Computed values

Calculations on rock-salt indium arsenide (-1% (001) biaxial strain) with DFT (r2SCAN) (remark: without LO-TO splitting) yield a highest optical phonon frequency at Γ of 130 cm^-1. In experiments on unstrained InAs (zincblende, F-43m), the highest zone-centre phonon is 217.4 cm⁻¹ (300 K, polarized micro-Raman). With r2SCAN+rVV10, we obtain for Y₂NICl₂ (C2/m, No. 12) a magnitude of CQ(I) of 299 MHz and a maximum iodine nuclear quadrupole resonance (NQR) frequency of 88.0 MHz. Calculations on PtHBr (Ama2, No. 40) with r2SCAN+rVV10 yield an energy above the hull (EAH) of 25 meV atom⁻¹, an atomization energy per atom of 3.46 eV per atom, a ρ_calc of 8.58 g cm⁻³ and a ΔHf (incl. SOC) of -0.124 eV per atom. With DFT (r2SCAN), we obtain for the (001) facet of ZrDy₂S₅ (Pnma, No. 62) (terminated by S over 3 S) a surface formation energy of 0.57 J m⁻². Calculations on Co₄ZrSc (F-43m, No. 216) with DFT (r2SCAN) yield a volume scaling exponent of the magnetic moment of 1.66 and a K of 153 GPa. Calculations on GaSr₆N₅ (P6₃/mcm, No. 193) with r2SCAN + spin-orbit coupling (remark: The undoped crystal's own electrons and holes change the coefficient by 10 μV/K or more up to 10¹⁹ per cm³ at 600 K and up to 10²⁰ at 900 K, and the second set's often at heavier doping and lower temperature too. Those values, of which some even have their sign reversed, hang on the gap, and on giving electrons and holes the same relaxation time. r2SCAN usually makes a gap too narrow. HSE06 gives these bands a gap of 1.17 eV) yield an intrinsic carrier density at room temperature of 8.4e+14 cm^-3, an intrinsic carrier density at 600 K of 4.8e+17 cm^-3 and an intrinsic carrier density at 900 K of 5.7e+18 cm^-3. With r2SCAN+rVV10, we obtain for C9H10ClCuNO3P (P-1) an effective mass of holes in a direction inclined at 11° to [1−1−1] of 11 mₑ, a hole effective mass mh* at 26° from the (100) normal of 16 mₑ and a mh* (20° from b) of 26 mₑ. Calculations on Te on Zr's site in CaZr2TeO8 (Cmmm) with r2SCAN with HSE06 band edges (remark: further charges may be stable) yield a ZPL position for electron capture by a center of charge +1 of 2.18 eV, a dFC (electron capture, initial charge state +1) of 1.11 eV, a mean phonon energy ħω for electron capture at q = +1 of 64 meV, a lower limit of the Huang-Rhys parameter for electron capture at q = +1 of 17.3, a classical barrier height Eb for radiationless electron capture at defect charge +1 of 0.25 eV and an emission peak energy for radiative electron capture in charge state +1 of 1.06 eV. Calculations on SnAu₆Mg (P4/mmm, No. 123) with DFT (r2SCAN) yield an average net Bader charge per Mg atom of 1.66 e, an average net Bader charge per Au atom of -0.40 e and an average net Bader charge per Sn atom of 0.76 e. Calculations on TiGaLaO₅ (C2/c, No. 15) with DFT (r2SCAN) yield an average net Bader charge per La atom of 2.22 e, an average net Bader charge per Ga atom of 1.91 e, an average net Bader charge per Ti atom of 2.38 e and an average net Bader charge per O atom of -1.30 e. Calculations on Rb3OCl (Pnma) with diffusion Monte Carlo on cohesion (with LDA's fixed nodes, against r2SCAN) yield a cohesive energy correction ΔE_coh from diffusion quantum Monte Carlo of 0.07 eV per atom. Calculations on Co₉MnV₂ (P4/mmm, No. 123) with r2SCAN + spin-orbit coupling yield a spin magnetization μ₀M of 1.15 T. Calculations on AgNi₃Y₂Ge₄ (P-4m2, No. 115) with DFT (r2SCAN) yield a worst-axis ρ0λ of 19.9 ×10⁻¹⁶ Ω m². With DFT (r2SCAN), we obtain for Cd₂OS (Cmc2₁, No. 36) a c-axis electron effective mass of 0.13 mₑ, an a-axis electron effective mass of 0.13 mₑ and a conduction-band effective mass along b of 0.14 mₑ. Calculations on monoclinic nickel diphosphide with DFT (r2SCAN) yield a high-frequency dielectric constant of 21.8, an ε_ionic of 2.21, an optical refractive index of 4.67, an optical birefringence of 1.001, a sub-bandgap reflectance of 0.419 and an electronic contribution to the polarizability of 9.20 Å³ per formula unit. Calculations on AuRh₂Si (P4/mmm, No. 123) with DFT (r2SCAN) yield a R(450 nm) of 55 %, a R(550 nm) of 58 %, a R(633 nm) of 57 % and a R(650 nm) of 56 %. Calculations on Pt3Te2 (C2/m) with r2SCAN+D4 yield a ΔHf of -0.23 eV per atom. Calculations on Ge₂Te₃ (C2/m, No. 12) (temperature: 300) with Boltzmann equation in r2SCAN+U+rVV10 yield an orientation-averaged phonon thermal conductivity at room temperature calculated with vdW-corrected r²SCAN+U of 0.50 W/m-K, a κ_lat along the lowest-conductivity axis (T = 300 K, BTE, r²SCAN+U) of 0.33 W/m-K, a ratio of κph along the most conductive direction to that along the least conductive (300 K, Boltzmann equation, r²SCAN+U) of 2.04, a mean fractional linewidth ⟨Γ/ω⟩ at room temperature from the r2SCAN+U phonon Boltzmann equation of 2.80 % and a κC/(κP + κC) at room temperature (r2SCAN+U phonon BTE) of 12.78 %. Calculations on BiSe2 (C2/m) with r2SCAN+rVV10 yield an energy above the hull (EAH) of 76 meV atom⁻¹, an atomization energy per atom of 2.94 eV per atom, a ρ_calc of 7.10 g cm⁻³ and a ΔHf (incl. SOC) of -0.201 eV per atom. Calculations on bilayer SiAs₂ with r2SCAN+rVV10 (remark: this method failed a lab check: normal stiffness) yield a normal interface stiffness (Knn) of 46.6 GPa/nm. With r2SCAN + spin-orbit coupling, we obtain for SnSrBa (Pnma, No. 62) (remark: The undoped crystal's own electrons and holes change the coefficient by 10 μV/K or more up to 10¹⁹ per cm³ at 600 K and up to 10²⁰ at 900 K, and the second set's often at heavier doping and lower temperature too. Those values, of which some even have their sign reversed, hang on the gap, and on giving electrons and holes the same relaxation time. r2SCAN usually makes a gap too narrow. HSE06 gives these bands a gap of 0.33 eV) a c-axis electrical conductivity per relaxation time σ/τ of the undoped material at room temperature of 0.0039 ×10¹⁸ per Ω m s, a c-axis electrical conductivity per relaxation time σ/τ of the undoped material at 600 K of 0.23 ×10¹⁸ per Ω m s and a c-axis electrical conductivity per relaxation time σ/τ of the undoped material at 900 K of 1.1 ×10¹⁸ per Ω m s. With DFT (PBEsol), we obtain for the (100) facet of ScAsTe (P4/nmm, No. 129) (film thickness 5.8 Å) a surface formation energy of 1.06 J m⁻². With r2SCAN+U, we obtain for La4GeV3O16 (C222) a ρ_calc of 4.70 g cm⁻³, a formation energy with respect to competing phases of 60 meV atom⁻¹ and a density of states at the Fermi energy of 0.25 per eV per atom. With DFT (r2SCAN), we obtain for Ni₆NbZr (P-6m2, No. 187) (remark: metallic, and in good metals electrons carry most of the heat) a bulk modulus divided by modulus of rigidity of 2.44, a longitudinal wave velocity of 6.02 km s⁻¹, a vt of 3.10 km s⁻¹, an average acoustic velocity of 3.47 km s⁻¹, a characteristic Debye temperature Θ of 446 K and a κ_min of 1.3 W/m-K. Calculations on Scᵢ in wolframite-type scandium niobate (P2/c, No. 13) (at the chemical potential limit most favorable to the defect) with r2SCAN with HSE06 band edges yield a formation energy at the VBM for charge state +3 of -8.05 eV, a formation energy at the VBM for charge state +2 of -4.40 eV, a formation energy at the VBM for charge state +1 of -0.38 eV and a formation energy at the VBM for charge state 0 of 3.93 eV. Calculations on Mn2In2O7 (Fd-3m) with r2SCAN+U yield a ΔHf of -1.91 eV per atom. Calculations on BiLiB₂O₅ (C2/c, No. 15) with r2SCAN shifted to the HSE06 gap + spin-orbit coupling yield a static index of refraction (electronic only) of 1.87, a high-frequency dielectric constant of 3.48, a real part of the complex refractive index at 589 nm of 1.91, a zero-frequency electronic birefringence Δn(0) of 0.127, a birefringence at a wavelength of 589 nm of 0.144 and an Abbe number (νd) of 28. Calculations on HfTi4C5 (I4/mmm) with DFT (r2SCAN) yield a N(E) within ~0.2 eV of EF of 0.132 states/eV per atom. With DFT (r2SCAN), we obtain for Ga₂Au₂Sr (I4/mmm, No. 139) an ωp of 5.85 eV, a root-mean-square Fermi velocity of 7.89 ×10⁵ m/s, an interconnect figure of merit ρλ of 12.0 ×10⁻¹⁶ Ω m², a lowest Drude plasma frequency of 5.77 eV, a maximum Drude plasma frequency of 5.89 eV and a figure of merit ρλ along the optimal transport axis of 11.2 ×10⁻¹⁶ Ω m². With DFT (r2SCAN), we obtain for Mg₆SSe₂Te₃ (Pm, No. 6) (remark: doubtful) a hole eff. mass (directional harmonic avg.) of 0.707 mₑ. With DFT (r2SCAN), we obtain for the (001) facet of FeCu₂Ba₂F₁₂ (P-1, No. 2) (terminated by a half-occupied layer of F over a half-occupied layer of F and Cu) a local moment on the copper atoms nearest the surface of 0.44 μB and a local moment on the iron atoms nearest the surface of 3.91 μB. Calculations on HfAgCuMgTe₄ (I-4, No. 82) with PET-MAD-S 1.6 (machine-learned potential) yield a bulk modulus B of 45 GPa.